Mg2Sc2Pd3Pt9 in I4/mmm was studied in PBEsol, where its energy of formation equals -0.78 eV per atom.

Within PBEsol, NpCuNO in P4/nmm is found to have an energy of formation of -1.09 eV per atom.

CrAs$_{2}$ in P$\bar{6}$m2 was studied in SCAN, where its energy of formation equals 0.03 eV per atom.

Sc2TaC3 in Immm was studied in r²SCAN, where its energy of formation equals -0.68 eV per atom.

SnGeO$_{4}$ in Cmmm was studied in PBEsol, where its energy of formation equals -1.69 eV per atom.

Within r²SCAN, AlTiTaO6 in P42nm is found to have an energy of formation of -3.22 eV per atom.

Within MACE-MPA-0 (machine-learned potential), B11 TiAg in P4/nmm is found to have an energy of formation of -0.07 eV per atom. As measured, TiAg (P4/nmm) has a formation enthalpy of -3.199 kJ/mol (powder, direct synthesis calorimetry).

CaCP$_{2}$ in R$\bar{3}$m was studied in PBEsol, where its energy of formation equals 0.03 eV per atom.

Within HSE06, Co$_{4}$HfV$_{3}$ in Im$\bar{3}$m is found to have an energy of formation of -0.32 eV per atom.

MnTi2O4 in P41 was studied in r²SCAN+U, where its energy of formation equals -2.86 eV per atom.

Within PBEsol, AgHBr$_{2}$ in I4/mcm is found to have an energy of formation of -0.31 eV per atom.

Ba2ErNbO6 in Fm-3m was studied in r²SCAN, where its energy of formation equals -3.43 eV per atom.